We ran r2SCAN meta-GGA on LuSbO$_4$ in C2/c and found that its volume is 12 Å³/atom.

We ran r²SCAN+rVV10 on tetragonal germanium dioxide and found that its volume is 9 Å³/atom. In experiments on GeO2 (P42/mnm), the volume is 9.22 Å³/atom (diffraction).

We ran r2SCAN meta-GGA on Sr(BF$_4$)(HF$_2$) in P2 and found that its density is 3.17 g/cm³, its energy above competing phases is 52 meV/atom and its cohesive energy is 4.90 eV/atom.

When cubic perovskite cesium calcium fluoride in Pm$\bar{3}$m is calculated with GW (G0W0@PBE), the computed band gap is 10.5 eV.

When NaLiMg$_2$Bi$_2$ in P$\bar{3}$m1 is calculated with HSE06 hybrid DFT, the computed least direct gap is 0.72 eV.

We ran r2SCAN meta-GGA on Mn$_2$Rh$_3$As in P$\bar{3}$m1 and found that its density is 9.72 g/cm³, its cohesive energy is 4.73 eV/atom and its states at Fermi level is 0.31 per eV per atom.

When CsPt$_2$P$_2$ in I4/mmm is calculated with r2SCAN meta-GGA, the density is 7.91 g/cm³, the cohesive energy is 4.34 eV/atom and the states at Fermi level is 0.40 per eV per atom.

When Ca4Se3O in Pm-3m is calculated with PET-OMAD-S (machine-learned potential), the shear modulus (Hill average) is 38.45 GPa, the Young's modulus (Hill average) is 93.79 GPa, the highest zone-centre vibration of the computed cell is 254.8 cm⁻¹, the Poisson's ratio (Hill average) is 0.220, the longitudinal speed of sound in a polycrystal is 5.338 km/s and the transverse speed of sound in a polycrystal is 3.200 km/s.

We ran r2SCAN meta-GGA on Ca$_3$Ni$_6$RuB$_2$ in R$\bar{3}$m and found that its energy of formation is -0.3 eV/atom.

When ZrNiH$_3$ in Cmcm is calculated with r2SCAN meta-GGA, the density is 6.45 g/cm³, the energy above competing phases is -99 meV/atom, the cohesive energy is 3.95 eV/atom and the states at Fermi level is 0.25 per eV per atom.

We ran r2SCAN meta-GGA on NaRu$_2$P$_2$ in I4/mmm (no spin) and found that its energy of formation is -0.7 eV/atom.

When MgCl$_2$·H$_2$O in P2$_1$ is calculated with rev-vdW-DF2, the energy of formation is -1.6 eV/atom. In experiments on MgCl2(H2O) (Pnma), the formation enthalpy is -1.6706 eV/atom.

When 3C-silicon carbide (+4.5% biaxial strain in the (110) plane, other dimensions held) is calculated with DFT (PBE), the mean electron mass is 0.30 m_e. In experiments on unstrained SiC (zincblende, F-43m), the electron mass is 0.31 m_e.

When RbRh2Sb2 in I4/mmm is calculated with PBEsol with the coupling to phonons, the Sommerfeld coefficient γ is 5.21 mJ/(mol K²).

We ran r2SCAN meta-GGA on Mg$_2$Ir in Pnma and found that its volume is 16 Å³/atom.

When SrTl$_4$ in I4/m is calculated with r²SCAN, from the optical spectrum, the plasma energy of the free electrons is 5.22 eV.

We ran r2SCAN meta-GGA on delta′-LiAl$_3$ in Pm$\bar{3}$m and found that its volume is 16 Å³/atom.

We ran DFT (PBEsol) on KLi$_4$Sb$_4$ in Immm and found that its net moment is 0.0 μB/atom.

When Ag2WSe4 in I-42m is calculated with vdW-DF-cx, the net moment is 0.0 μB/atom.

When Hg$_4$ZrCl$_5$ in Cmmm is calculated with r²SCAN+D4, the least plasma energy over polarisations is 0.14 eV, the plasmonic quality −ε1/ε2 at 633 nm is 0.00, the reflectance at 633 nm is 43 % and the share of sunlight that a flat surface absorbs is 59 %.

We ran r²SCAN with spin-orbit coupling on AuSnP in Cc and found that its spin splitting at the valence edge in r2SCAN is 98 meV, its spin splitting at the conduction edge in r2SCAN is 76 meV and its valley splitting of the valence edge in r2SCAN is 0.000 meV.

When Pb$_2$CdS$_3$ in P$\bar{3}$m1 is calculated with DFT-LDA, the elastic constant C13 is 59.29 GPa, the elastic constant C33 is 102.3 GPa, the elastic constant C44 is 38.02 GPa, the Poisson's ratio (Hill average) is 0.328, the longitudinal speed of sound in a polycrystal is 3.862 km/s and the transverse speed of sound in a polycrystal is 1.953 km/s.

When the neutral point defect v$_\text{Te}$ in PdPtSTe in Pmm2 (32-atom cell) is calculated with DFT (PBEsol), the density of states within about 0.4 eV of the Fermi level is 0.313 states/eV per atom.

We ran r2SCAN meta-GGA on RbAs in P2$_1$/c and found that its volume is 34 Å³/atom. As measured, RbAs (P212121) has a volume of 34.27 Å³/atom (diffraction).